DFT results

With DFT (r2SCAN), we obtain for hcp magnesium a ρ(300 K) of 4.1 uOhm cm. When it is measured, the resistivity is 4.45 μΩ cm (99% purity).

Calculations on fcc Ir [Fm-3m] (+4.5% shear strain between [001] and [110]) with DFT (r2SCAN) yield a ρ(300 K) of 5.1 uOhm cm. When unstrained Ir (Fm-3m) is measured, the resistivity is 5.3 μΩ cm (293 K).

Calculations on TaWMoRu [F-43m] with DFT (PBEsol) yield a ρ(300 K) of 40.6 uOhm cm.

With DFT (PBEsol), we obtain for W3Mo [P4/mmm] a ρ(300 K) of 5.3 uOhm cm.

With DFT (PBEsol), we obtain for K [Im-3m] (at 1 GPa) a ρ(300 K) of 2.0 uOhm cm. In experiments on K (Im-3m) at ambient pressure, the resistivity is 6.29 μΩ cm (273 K, printed as conductivity).

Calculations on L12 Au3Cu with DFT (PBEsol) yield a ρ(300 K) of 4.8 uOhm cm. Experiment gives it a resistivity of 3.7 μΩ cm (ordered L1_2, 298 K, phonon part only, residual resistivity subtracted).

With DFT (PBEsol), we obtain for hR3-calcium disilicide (+2.4% [11-20] uniaxial strain, lateral dimensions fixed) a ρ(300 K) of 33.6 uOhm cm. As measured, unstrained CaSi2 (3-layer polytype, R-3m) has a resistivity of 33.2 μΩ cm (polycrystal, 273 K).

With DFT (r2SCAN), we obtain for LaNiAl4Ge2 [R-3m] a ρ(300 K) of 20.5 uOhm cm.